First-principles data

quartz (SiO2) (P3121), [0001] axis strained uniaxially by +3.6% by PBEsol -> lowest q = 0 optical phonon frequency ν_opt (minus sign if imaginary) 115.6 1/cm, directionally averaged lattice thermal conductivity κ_L at 300 K 3.914 W/m-K, lattice thermal conductivity perpendicular to the c axis at 300 K 3.199 W/m-K, c-axis phonon thermal conductivity κ_ph at T = 300 K 5.343 W/m-K, direction-averaged lattice contribution to the thermal conductivity at 300 K with every element isotopically pure 3.922 W/m-K [measured: unstrained SiO2 (P3121): thermal conductivity = 6.21 W/(m K) (single crystal, in the basal plane, 300 K, TPRC recommended value from compiled measurements); unstrained SiO2 (quartz, P3121): thermal conductivity = 8.8 W/(m K) (283 K); unstrained SiO2 (α-quartz, P3121): thermal conductivity = 10.7 W/(m K) (single crystal, along c, 323 K)]
Li1 Lu2 O6 Ta1 (R3) by r2SCANh -> theoretical bandgap energy 5.6 eV
As2 Ca1 O6 (P-31m) by r²SCAN -> static dielectric constant ε_0 10
Ag10 Hg1 Sb1 (C2) by PBEsol -> E_form 0.0 eV/atom